RuOCl2 in Immm, at 2 GPa
functional: vdW-DF2
atomic volume: 18.8 Å3/atom

MnFePtCo in Imm2, No. 44
functional: HSE12s
remark: doubtful: it relaxed to a cell whose proportions differ from the given one's by over 8%
atomic volume: 14.7 Å3/atom

SnZnS₂ in P3m1, No. 156
functional: HSE06+D3(BJ)
atomic volume: 22.8 Å3/atom

K₂AcNpTe₄ in P2/m, No. 10
functional: r²SCAN+rVV10
atomic volume: 38.8 Å3/atom

Pb₃In₃Mo₂S₄ in P3m1, No. 156
functional: r2SCAN
atomic volume: 23.7 Å3/atom

VBrCl₃ in P2₁/m, No. 11
functional: r²SCAN+U+rVV10
atomic volume: 29.6 Å3/atom

TaMoSi₃C₅ in R3m, No. 160
functional: SG4
atomic volume: 11.5 Å3/atom

CsTa₃S₆ in P6₃/mcm, No. 193
functional: r2SCAN
atomic volume: 26.2 Å3/atom

SnZrCl₆ in R3̄, No. 148
functional: SOGGA
atomic volume: 27.0 Å3/atom

FeTeCl₇ in P1, No. 1, at 4 GPa
functional: r²SCAN+D3(BJ)
atomic volume: 23.5 Å3/atom
expt.: FeTeCl7 (P1) at ambient pressure: volume 29.35 Å³/atom (diffraction)

La₆Al₂N in Fm3̄m, No. 225
functional: r2SCAN
atomic volume: 28.9 Å3/atom

Fe₅Si in P4/mmm, No. 123
functional: PBEsol
remark: doubtful: it relaxed to a cell whose proportions differ from the given one's by over 8%
atomic volume: 10.7 Å3/atom